DFT results

* CsMnPuF6 (No. 149): r2SCAN+U distance between the nearest manganese and fluorine atoms 2.13 angstrom, distance between the nearest plutonium and fluorine atoms 2.29 angstrom, distance between the nearest cesium and fluorine atoms 3.04 angstrom
* Tl2NpPuS4 (No. 10): r2SCAN+rVV10 distance to the convex hull 0.0 meV per atom, atomisation energy per atom 4.71 eV/atom, density 7.82 g/cm³, formation energy per atom including spin-orbit coupling -1.419 eV/atom
* Co6NiPd (C2/m): r²SCAN magnetic moment per atom 1.54 μB/atom
* Mn3PtO8 (No. 166), at a temperature of 300 K: r2SCAN+U+rVV10 lattice thermal conductivity along the a axis within a single 100 nm grain 38 W m⁻¹ K⁻¹, κL along b in a single 100 nm grain 38 W m⁻¹ K⁻¹, c-axis κph within one 100 nm crystallite 2.2 W m⁻¹ K⁻¹
* Ga4P2AsSb (No. 111), keeping the In4P2AsSb lattice: M08-HX calculated bandgap 2.21 eV
* Ta2Te3 (No. 12): r2SCAN+rVV10 cell volume per atom 26.5 A^3/atom; vs experiment: volume 25.83 Å³/atom (diffraction)
* YHg2 (No. 191): r²SCAN formation energy -0.49 eV/atom
* HfFeCo2 (P4/mmm), (111) surface: r²SCAN work function 3.66 eV
* BiPtTeO6 (No. 163): r²SCAN principal component of the electric field gradient at the bismuth site 13.1 ×10²¹ V/m², EFG asymmetry parameter η at the Bi site 0.00, magnitude of the Bi quadrupole coupling constant 134 MHz, max. NQR freq. (Bi) 22.4 MHz, principal component of the electric field gradient at the tellurium site 5.71 ×10²¹ V/m², EFG asymmetry parameter η at the Te site 0.00
* CuHg2GaTe3S (No. 8), +3.6% (001) biaxial strain, out-of-plane dimension fixed: PBEsol ΔE vs. the undeformed cell 22.72 meV per atom, average in-plane normal stress (+ tensile, − compressive) 3.315 GPa
* K2PdBrF3 (No. 38): r2SCAN shifted to the HSE06 gap calculated absorption edge offset above Eg 0.74 eV, direct absorption coefficient at 589 nm 0.00 per μm, ideal solar cell efficiency η (thickness L = 0.5 μm, direct absorption) 2.3 %
* MnCoRu4Sb2 (No. 123), (2,2) superlattice: PBEsol+DMFT (remark: not the ground state) largest paramagnetic-state d-shell local moment at long times 3.584 μ_B, largest equal-time local magnetic moment of any d shell 3.748 μ_B